Computed values

Q: What does HISS give for Pb3Sn3S2Se4 in P-3m1?
A: The theoretical band gap is 0.28 eV.

Task: estimate the LDA result for YBiO2Se in Cmcm.
Answer: theoretical band gap 1.34 eV

Task: estimate the HSE06 result for Cd2CoBr6 in P-31m.
Answer: theoretical band gap 3.60 eV

Q: What does r2SCANh give for yttrium oxyorthosilicate in P21/c?
A: The theoretical band gap is 6.31 eV.
Experiment gives Y2SiO5 (C2/c) an optical gap of 6.69 eV (8 K).

Q: What does DD-r2SCANH give for CsRb4CuSb2 in R-3m?
A: The theoretical band gap is 1.77 eV.

Q: What does HSE06 give for MnCoNi14 in Amm2 (uniaxial strain ε = -2.4% along [010])?
A: The theoretical band gap is 0.00 eV.

Q: What does MS0 give for Li8SnPbO8 in Amm2?
A: The theoretical band gap is 2.51 eV.

Q: What does HSE06 give for Dy2ZrS5 in Pnma (remark: 4f levels left out)?
A: The theoretical band gap is 2.01 eV.

Q: What does r2SCAN0 give for Ca6ZrO8 in Fm-3m?
A: The theoretical band gap is 6.91 eV.

Q: What does r2SCANh give for TlPbCuAs2S5 in P-1?
A: The theoretical band gap is 2.08 eV.

Q: What does PBEsol give for BaPbSn2O6 in Pmm2 (-1.5% biaxial strain in the (010) plane)?
A: The theoretical band gap is 1.27 eV.

Task: estimate the vdW-DF-cx result for CuSe3Br in Pmna.
Answer: theoretical band gap 0.76 eV
In the lab, CuSe3Br (phase not stated) shows an optical gap of 2.0 eV (single crystal, 298 K, approximate value, spectral reflectance).

Task: estimate the LDA result for Sr2Sc2Si2O in I4/mmm.
Answer: theoretical band gap 0.00 eV

Q: What does HSE06 give for MnGe3O8 in Immm?
A: The theoretical band gap is 2.50 eV.

Q: What does HSE06 give for Al7RhO12 in P-1?
A: The theoretical band gap is 4.59 eV.

Q: What does HSE12s give for BaMgRh2N2 in P4/mmm?
A: The theoretical band gap is 0.00 eV.

Task: estimate the PBEsol result for MgCd2HgS4 in P3m1 (lattice fixed to that of MgCd2HgSe4).
Answer: theoretical band gap 0.52 eV

Q: What does HSE06 give for Ba4Ga(CN2)N3 in P21/c?
A: The theoretical band gap is 2.53 eV.

Task: estimate the HSE06 result for Ir2CoNiSi2 in P3m1.
Answer: theoretical band gap 0.00 eV

Q: What does TM give for Pd2In3 in P-3m1 (-1.6% biaxial strain in the (0001) plane)?
A: The theoretical band gap is 0.00 eV.

Task: estimate the HSE06 result for CuFe2GeC2O4F12 in C2/m.
Answer: theoretical band gap 4.41 eV

Q: What does r²SCAN give for FePbTeO6 in P-31c (remark: doubtful)?
A: The theoretical band gap is 0.74 eV.

Task: estimate the HSE06 result for Ni2PuO6 in Pnnm.
Answer: theoretical band gap 0.00 eV

Task: estimate the HSE06 result for SrPdZnGa2(100) in I-4m2 (6.6 Å slab).
Answer: theoretical band gap 0.00 eV

Q: What does HSE06 give for Tl3TaSe4 in I-43m?
A: The theoretical band gap is 2.78 eV.

Q: What does HSE06 give for C20H20AgF6N4P in I-4?
A: The theoretical band gap is 4.08 eV.

Task: estimate the r2SCAN-L result for CdMgS2 in Pmn21 (uniaxial strain ε = -2.4% along [001]).
Answer: theoretical band gap 2.30 eV

Q: What does LDA give for Sr2OTe in P4/nmm?
A: The theoretical band gap is 1.91 eV.

Q: What does HSE06 give for Cu2IBr3 in Pm?
A: The theoretical band gap is 1.28 eV.

Task: estimate the HSE06 result for Na3PuBr7 in Cm.
Answer: theoretical band gap 1.49 eV

Task: estimate the rMS-RPBEl result for TaMn2Ge in Fm-3m.
Answer: theoretical band gap 0.00 eV

Q: What does HSE06 give for zirconium(IV) silicate in Pmn21?
A: The theoretical band gap is 4.57 eV.
When ZrSiO4 (phase not stated) is measured, the band gap is 6.5 eV.